First-principles data

AlCu2Te4Zn in Fmm2 by PET-OMat-S (machine-learned potential) → atomic volume 28 Å³ per atom
MgHgBeS3 in P3m1 by DFT (PBEsol) → atomic volume 21 Å³ per atom
zinc-blende Sn0.5Ge0.5, biaxially strained by +4.5% in the (001) plane by GFN1-xTB (tight binding) → atomic volume 29 Å³ per atom
Hf2NbTe2 in I4/mmm by r²SCAN+rVV10 → atomic volume 24 Å³ per atom
Ba2O6SrU in P2_1/c by r2SCAN meta-GGA → atomic volume 17 Å³ per atom
BH6P in R3 by r²SCAN+rVV10 → atomic volume 9 Å³ per atom
InPt2Zn in Pmm2, biaxially strained by -0.5% in the (010) plane by r2SCAN meta-GGA → atomic volume 16 Å³ per atom
CdHg2S4Sn in I-4 by HSE06 hybrid DFT → atomic volume 28 Å³ per atom
NiAs-type aluminum arsenide, +2% axial strain in the [0001] direction by BEEF-vdW → atomic volume 19 Å³ per atom [measured: unstrained AlAs (F-43m): volume 22.67 Å³/atom (diffraction)]
As4Ga2MgSr2 in C2/m by r2SCAN meta-GGA → atomic volume 24 Å³ per atom
BiF6Ga in R-3 by DFT-LDA → atomic volume 13 Å³ per atom
CaCuNiSi in P6_3mc by DFT (PBEsol) → atomic volume 17 Å³ per atom
LaFe6Al6 in Immm by r2SCAN meta-GGA → atomic volume 15 Å³ per atom
boron monoselenide in R-3m by r²SCAN+rVV10 → atomic volume 16 Å³ per atom
AlCa3Na3P4 in P6_3mc by r2SCAN meta-GGA → atomic volume 23 Å³ per atom [measured: volume 23.24 Å³/atom (200 K, diffraction)]
LaCuOSe in P4/nmm by revTPSS → atomic volume 18 Å³ per atom [measured: volume 18.19 Å³/atom (diffraction)]
AgAu6La2 in P-3m1 by r2SCAN meta-GGA → atomic volume 22 Å³ per atom
BaCuO6Te in P312 by MACE-MPA-0 (machine-learned potential) → atomic volume 15 Å³ per atom
N3Ti4 in Cmmm, -1.5% axial strain in the [010] direction by HSE06 hybrid DFT → atomic volume 10 Å³ per atom
Rh2O3(II)-type gallium oxide, -2% axial strain in the [001] direction by HSE06 hybrid DFT → atomic volume 9 Å³ per atom [measured: unstrained Ga2O3 (C2/m): volume 10.44 Å³/atom (273 K, diffraction)]
Al3CoCuNi in Pmmm, superlattice, 1/1 stacking by SevenNet-0 (machine-learned potential) → atomic volume 12 Å³ per atom
rock-salt cadmium sulfide in Fm-3m, biaxially strained by -1.5% in the (110) plane by SevenNet-l3i5+D3(BJ) (machine-learned potential) → atomic volume 20 Å³ per atom [measured: unstrained CdS (F-43m): volume 24.81 Å³/atom (diffraction)]
ordered YSn0.5Ge0.5 in C2/m, superlattice, 4/4 stacking by MACE-MPA-0 (machine-learned potential) → atomic volume 25 Å³ per atom
Cu5O4F in P6/mmm by r2SCAN meta-GGA → atomic volume 14 Å³ per atom
Mo7Ni2Rh in P3m1 by HSE06 hybrid DFT → atomic volume 14 Å³ per atom
double perovskite barium magnesium tungstate in Fm-3m by r²SCAN0 → atomic volume 13 Å³ per atom [measured: volume 13.32 Å³/atom (diffraction)]
SnSe2 in P42/nmc by r²SCAN+rVV10 → atomic volume 29 Å³ per atom [measured: SnSe2 (P-3m1): volume 25.73 Å³/atom (diffraction)]
Ag3Ti in Fm-3m by EAM (force field) → atomic volume 18 Å³ per atom
GaI3K2 in Immm by r²SCAN+rVV10 → atomic volume 40 Å³ per atom
WY2 in I4/mmm by HSE06 hybrid DFT → atomic volume 27 Å³ per atom
Ge3PTa4 in C2 by r²SCAN+SOC → atomic volume 17 Å³ per atom
Ba2IrO6Sr in Fm-3m by DFT (PBEsol) (remark: doubtful) → atomic volume 15 Å³ per atom [measured: Ba2IrO6Sr (R-3m): volume 15.63 Å³/atom (298 K, diffraction)]